Simulation summary

crystal & symmetry & system & expt. & method & result \\
\hline
PbTiF6 & Fm-3m, No. 225 & -3% uniaxial strain along [001] & - & DFT (PBEsol) & minimum optical phonon frequency ω_min at the Γ point (imaginary modes negative) -65.75 cm-1; relative permittivity ε_r (electronic contribution, averaged over directions) 2.550; static refractive index n(0) averaged over directions 1.597; Δn (n_e − n_o) 0.000 \\
ordered MgTe0.25Se0.75 & Pm-3m, No. 221 & +1% biaxial strain in the (111) plane & - & PBEsol+D3(BJ)-ATM & minimum optical phonon frequency ω_min at the Γ point (imaginary modes negative) 49.86 cm-1 \\
half-Heusler ZrPdGe & - & - & - & DFT-LDA & minimum optical phonon frequency ω_min at the Γ point (imaginary modes negative) 192.5 cm-1 \\
ordered AlTe0.75Se0.25At & P1, No. 1 & - & - & rVV10 & minimum optical phonon frequency ω_min at the Γ point (imaginary modes negative) 22.71 cm-1 \\
VCo3 & Pm-3m & - & - & WC & minimum optical phonon frequency ω_min at the Γ point (imaginary modes negative) 204.4 cm-1 \\
SrIrF6 & R-3 & - & - & SevenNet-l3i5 (machine-learned potential) & minimum optical phonon frequency ω_min at the Γ point (imaginary modes negative) 46.55 cm-1 \\
omega-phase Ti & - & - & - & PET-MAD-S 1.6 (machine-learned potential) & minimum optical phonon frequency ω_min at the Γ point (imaginary modes negative) 146.2 cm-1 \\
ZrTiGeS6 & P3m1 & - & - & r2SCAN+rVV10 & minimum optical phonon frequency ω_min at the Γ point (imaginary modes negative) 27.05 cm-1 \\
Zn3PBrI2 & Pm, No. 6 & - & - & DFT (PBEsol) & minimum optical phonon frequency ω_min at the Γ point (imaginary modes negative) 34.81 cm-1; relative permittivity ε_r (electronic contribution, averaged over directions) 5.791; static refractive index n(0) averaged over directions 2.406 \\
Sr2TiSnO6 & C2/m, No. 12 & - & - & DFT (PBEsol) & minimum optical phonon frequency ω_min at the Γ point (imaginary modes negative) 60.90 cm-1 \\
TiHfSb & I4/mmm, No. 139 & on the lattice of TiTaSb & - & r2SCAN meta-GGA & minimum optical phonon frequency ω_min at the Γ point (imaginary modes negative) 92.00 cm-1 \\
TiAlTa2C4 & P2/m, No. 10 & - & - & DFT (PBEsol) & minimum optical phonon frequency ω_min at the Γ point (imaginary modes negative) 100.3 cm-1; electron-phonon interaction constant lambda 0.448; electronic mean free path at room temperature 7.886 nm \\
NaSr2NSe & P4/mmm, No. 123 & - & - & DFT (PBEsol) & minimum optical phonon frequency ω_min at the Γ point (imaginary modes negative) 30.79 cm-1; reflectivity at 589 nm 21.58 %; n at 589 nm 2.635; optical constant k at λ = 589 nm 0.478; n at 193 nm 1.462; optical constant k at λ = 193 nm 1.704 \\
ordered SnTe0.25S1.75 & P3m1, No. 156 & +1.5% biaxial strain in the (0001) plane & - & rVV10 & minimum optical phonon frequency ω_min at the Γ point (imaginary modes negative) 60.51 cm-1 \\
Mg4Zn3O7 & I4/mmm, No. 139 & - & Mg4Zn3O7 (alloy, Fm-3m): refractive index 1.89 (film, at 400 nm, transmission) & DFT (PBEsol) & minimum optical phonon frequency ω_min at the Γ point (imaginary modes negative) 91.65 cm-1; relative permittivity ε_r (electronic contribution, averaged over directions) 4.024; lattice thermal conductivity at room temperature, averaged over x, y and z 11.11 W/mK; lattice contribution to the thermal conductivity normal to the c axis at room temperature 12.68 W/mK; direction-averaged lattice contribution to the thermal conductivity at room temperature with every element isotopically pure 11.33 W/mK; static refractive index n(0) averaged over directions 2.006 \\
Ga2Te5 & I4/m & +0.75% uniaxial strain along [100] & - & r2SCAN meta-GGA & minimum optical phonon frequency ω_min at the Γ point (imaginary modes negative) 65.54 cm-1 \\